## CuSe2Cl in P2_1/c
r2SCAN+rVV10 results
calculated electronic band gap: 0.71 eV
experiment: band gap 1.45 eV

## tetragonal MoSi2(110) on a hexagonal Al5C3N(0001) substrate
r2SCAN+rVV10 results
remark: this method failed a lab check: work of separation
work of separation: 1.23 J/m2

## IrO2(110)/ML PtSe2 junction
r2SCAN+rVV10 with HSE06 band edges results
remark: this method failed a lab check: a barrier's change between two contacts, against spectra
Schottky barrier Φn: 0.846 eV
Schottky barrier Φp: 0.896 eV

## LaInSb2 in P4/mmm
r2SCAN+rVV10 results
Vzz(La): -5.02 ×10²¹ V/m²
La quadrupolar asymmetry parameter ηQ: 0.00
magnitude of e²qQ/h at the La site: 25.0 MHz
position of the highest-frequency peak in the lanthanum NQR spectrum: 5.36 MHz
Vzz(In): 5.75 ×10²¹ V/m²
In quadrupolar asymmetry parameter ηQ: 0.00

## pyrochlore La2Ti2O7 in Fd-3m
DD-r2SCANH with spin-orbit coupling results
calculated electronic band gap: 4.81 eV
experiment: La2Ti2O7 (P21): optical gap 4.0 eV

## laitakarite (Bi4Se3), holes
r2SCAN+SOC results
remark: The undoped crystal's own electrons and holes change the coefficient by 10 μV/K or more up to 10²⁰ per cm³ at 300 K, up to 10²⁰ at 600 K and up to 10²¹ at 900 K, and the second set's often at heavier doping and lower temperature too. Those values, of which some even have their sign reversed, hang on the overlap, and on giving electrons and holes the same relaxation time. r2SCAN can close a real gap. HSE06 gives these bands no gap
Seebeck coefficient (1e+18 cm⁻³ doping, 600 K): -75 uV/K
Seebeck coefficient (1e+19 cm⁻³ doping, 600 K): -74 uV/K
Seebeck coefficient (1e+20 cm⁻³ doping, 600 K): -53 uV/K
Seebeck coefficient (1e+21 cm⁻³ doping, 600 K): 33 uV/K

## Ca2NbWO6 in P2_1/c, T/K = 300
r2SCAN+U results
κL,a: 5.3 W/m-K
lattice thermal conductivity along [010]: 5.2 W/m-K
lattice thermal conductivity κl in the c direction: 5.2 W/m-K

## AlVO3 in R-3, start: HSE06
G₀W₀@HSE06 results
HSE06+G0W0 band gap: 3.43 eV
smallest same-spin direct gap from G0W0 on top of HSE06: 3.49 eV
energy separation between spin-up and spin-down conduction band minima from one-shot GW on HSE06: 0.00 eV
valence band edge spin splitting (HSE06+G0W0): 0.00 eV

## Rh3InSn(01-12) in R-3m
r²SCAN results
work function Φ: 4.67 eV

## SbTe2 in Cmce
r2SCAN+rVV10 results
resistivity–mean free path product along the worst axis: 41.2 ×10⁻¹⁶ Ω m²

## Na2Tc3O7 in P-1
r²SCAN results
n(Tc 4d) per atom summed over filled states: 4.9
centre of gravity of the occupied Tc 4d states with respect to the top of the valence band: -3.92 eV
n(O 2p) per atom summed over filled states: 4.9
centre of gravity of the occupied O 2p states with respect to the top of the valence band: -4.43 eV

## IrNi6Au in P4/mmm
HSE12 results
calculated electronic band gap: 0.00 eV

## KTlBa2I6 in R3
r2SCAN+rVV10 results
Vzz(K): 0.42 ×10²¹ V/m²
K quadrupolar asymmetry parameter ηQ: 0.00
magnitude of e²qQ/h at the K site: 0.609 MHz
position of the highest-frequency peak in the potassium NQR spectrum: 0.305 MHz
Vzz(Tl): 2.38 ×10²¹ V/m²
Tl quadrupolar asymmetry parameter ηQ: 0.00

## Mg2InPN4 in Pmn21, Sn on In's site, in equilibrium with the phases into which the crystal would decompose
r2SCAN with HSE06 band edges results
remark: further charges may be stable
defect formation energy E^f for a mid-gap Fermi level: 0.37 eV

## C10H12Cl2CuN4O2 in P-1
r2SCAN+rVV10 results
bulk modulus B: 16 GPa

## KCuNiF6 in Pnma
r2SCAN+U results
E_f: -2.24 eV atom⁻¹

## Cd2SnO4 in R-3
r²SCAN results
average volume per atom: 15.3 Å^3/atom
experiment: Cd2SnO4 (Pbam): volume 12.51 Å³/atom (diffraction)

## InNb3O9 in P2_1/c
r2SCAN+rVV10 results
net magnetization: 0.00 μ_B/atom

## MgCoSn4 in I4/mcm
r²SCAN results
total DOS at the Fermi energy calculated with SOC: 0.31 per eV per atom

## La2RuZnC in P4/mmm
r²SCAN results
resistivity–mean free path product along the worst axis: 19.2 ×10⁻¹⁶ Ω m²

## VMoMnFeAl in R3m, neutral vanadium on the aluminum site, 35-atom simulation cell, with respect to the elemental phases
PET-OMat-S (machine-learned potential) results
formation energy: 0.83 eV

## SrAl2Po4 in I422
PET-MAD-S 1.6 (machine-learned potential) results
bulk modulus B: 24 GPa

## Ag2TeF6 in P4_2/mnm, conduction electrons
r2SCAN+SOC results
peak relaxation-time-normalized power factor at 300 K: 20 ×10¹⁰ W/(m K² s)
peak relaxation-time-normalized power factor at 600 K: 31 ×10¹⁰ W/(m K² s)
peak relaxation-time-normalized power factor at 900 K: 34 ×10¹⁰ W/(m K² s)

## Cu6Zn2Sn in C2/m
r²SCAN results
resistivity–mean free path product along the worst axis: 9.84 ×10⁻¹⁶ Ω m²